When LiNbN<sub>2</sub> (#143) is calculated with r²SCAN, the volume is 11.3 Å3/atom.
We ran r²SCAN on Sr3PtN2 (Pnma) and found that its volume is 22.9 Å3/atom.
When LiBaSb (#194) is calculated with r²SCAN, the volume is 32.2 Å3/atom. Measurements on it find a volume of 31.22 Å³/atom (293 K, diffraction).
We ran r2SCAN+rVV10 on NaSbF6 (Fm-3m) and found that its volume is 17.6 Å3/atom. As measured, NaSbF6 (Fm-3m) has a volume of 17.13 Å³/atom (diffraction).
When Li<sub>2</sub>MgSn (#216) is calculated with r²SCAN, the volume is 19.4 Å3/atom.
When Zr<sub>3</sub>Po<sub>3</sub>Cl<sub>14</sub> (#3) is calculated with HSE06+D3, the volume is 28.5 Å3/atom.
We ran r2SCAN+U+rVV10 on K<sub>2</sub>MnCl<sub>4</sub> (#64) and found that its volume is 27.4 Å3/atom.
We ran r2SCAN+rVV10 on Na<sub>2</sub>Be<sub>3</sub>Al<sub>2</sub>F<sub>14</sub> (#2) and found that its volume is 13.1 Å3/atom.
When ordered K<sub>0.5</sub>Na<sub>0.5</sub>BeF<sub>3</sub> (#8) is calculated with r2SCAN+rVV10, the volume is 13.1 Å3/atom.
We ran DFT-LDA on B3 AlSb and found that its volume is 28.4 Å3/atom. Experimentally, it has a volume of 28.86 Å³/atom (diffraction).
When Li<sub>2</sub>VNbO<sub>6</sub> (#146) is calculated with CHGNet 0.3.0 (machine-learned potential), the volume is 10.5 Å3/atom.
We ran r²SCAN on HfTiH<sub>3</sub> (#160) and found that its volume is 9.3 Å3/atom.